Simulation summary

Within r2SCAN, Be3B2O3N2 (R3m, No. 160) is found to have a cell volume per atom of 6.4 Å3/atom. Mg2SiO4 (P-3m1, No. 164) was studied in MACE-MPA-0 (machine-learned potential), where its cell volume per atom equals 10.8 Å3/atom. Experiment gives Mg2SiO4 (Pnma) a volume of 10.34 Å³/atom (296 K, diffraction). NbRuS4 (P-1, No. 2) was studied in r2SCAN+rVV10, where its cell volume per atom equals 17.2 Å3/atom. antiperovskite Ca3SnO was studied in r2SCAN+SOC, where its cell volume per atom equals 22.5 Å3/atom. When Ca3SnO (Pm-3m) is measured, the volume is 22.59 Å³/atom (diffraction). Within HSE06, Na3Ag3Sb2 (R-3m, No. 166) is found to have a cell volume per atom of 26.5 Å3/atom. Bi4As2Se3 (P-3m1, No. 164) was studied in r2SCAN+D3(BJ), where its cell volume per atom equals 27.9 Å3/atom. Within r2SCAN, PdAu2Sn6 (C2/m, No. 12) is found to have a cell volume per atom of 26.1 Å3/atom. RuIrO4 (Cmmm) was studied in r2SCAN, where its cell volume per atom equals 10.5 Å3/atom. Within r2SCAN, MnPd5As (P4/mmm) is found to have a cell volume per atom of 15.6 Å3/atom. RuPt5 (P4/mmm, No. 123) was studied in PBEsol, where its cell volume per atom equals 14.7 Å3/atom. Within r2SCAN-L, ZrTiMo (I4mm, No. 107) is found to have a cell volume per atom of 18.5 Å3/atom. CrAmOS2 (C2/m) was studied in r2SCAN, where its cell volume per atom equals 16.5 Å3/atom. Within r2SCAN, Mg8NiRh2 (C2/m, No. 12) is found to have a cell volume per atom of 17.2 Å3/atom. Within r2SCAN+U+rVV10, Cu6TaO8Cl (Fm-3m, No. 225) is found to have a cell volume per atom of 11.8 Å3/atom. Within r2SCAN, CaCu3Sn2 (C2/m, No. 12) is found to have a cell volume per atom of 20.0 Å3/atom. Eu (P63/mmc, No. 194) was studied in r2SCAN, where its cell volume per atom equals 42.0 Å3/atom. In experiments on Eu (Im-3m), the volume is 47.13 Å³/atom (5 K, diffraction). Within r2SCAN+U, spinel MnFe2O4 (Fd-3m) is found to have a cell volume per atom of 11.1 Å3/atom. Experimentally, it has a volume of 10.96 Å³/atom (diffraction). Within r2SCAN, LiPrGe (P-62m, No. 189) is found to have a cell volume per atom of 22.9 Å3/atom. ScZr4Co5 (P4/mmm) was studied in r2SCAN, where its cell volume per atom equals 16.4 Å3/atom. OsNi6Cu (P4/mmm) was studied in HSE12, where its cell volume per atom equals 11.0 Å3/atom. Within r2SCAN-L, Nb2Al (I4/mmm, No. 139) is found to have a cell volume per atom of 17.4 Å3/atom. Within r2SCAN+rVV10, CaEuN2 (C2/m, No. 12) is found to have a cell volume per atom of 17.2 Å3/atom. SnGe4 (Imma, No. 74) (+2.4% (100) biaxial strain) was studied in PET-OMat-S (machine-learned potential), where its cell volume per atom equals 27.4 Å3/atom. Within r2SCAN+rVV10, BaYCuO3 (Pnma, No. 62) is found to have a cell volume per atom of 16.4 Å3/atom. In3Al2P5 (I-4m2) was studied in r2SCAN+D3(BJ)-ATM, where its cell volume per atom equals 23.3 Å3/atom. C11H11NO5Zn (P-1, No. 2) was studied in r2SCAN+rVV10, where its cell volume per atom equals 9.9 Å3/atom. Within MACE-MPA-0 (machine-learned potential), Zn3CdSb4P4 (P1, No. 1) is found to have a cell volume per atom of 24.8 Å3/atom. Within r2SCAN, a random alloy of SrIn0.5Y1.5O4 (Pnma) is found to have a cell volume per atom of 14.3 Å3/atom. Zr3C2N (I4/mmm, No. 139) was studied in HISS, where its cell volume per atom equals 12.5 Å3/atom. Cu2ZnGeTe4 (I-42m) (-3% uniaxial strain along [110]) was studied in HSE06, where its cell volume per atom equals 27.0 Å3/atom. Within PBEsol+D3, beta-O (R-3m) is found to have a cell volume per atom of 19.6 Å3/atom. Within r2SCAN, SmNiO3 (R-3c, No. 167) is found to have a cell volume per atom of 10.7 Å3/atom. Measurements on SmNiO3 (Pnma) find a volume of 10.96 Å³/atom (diffraction).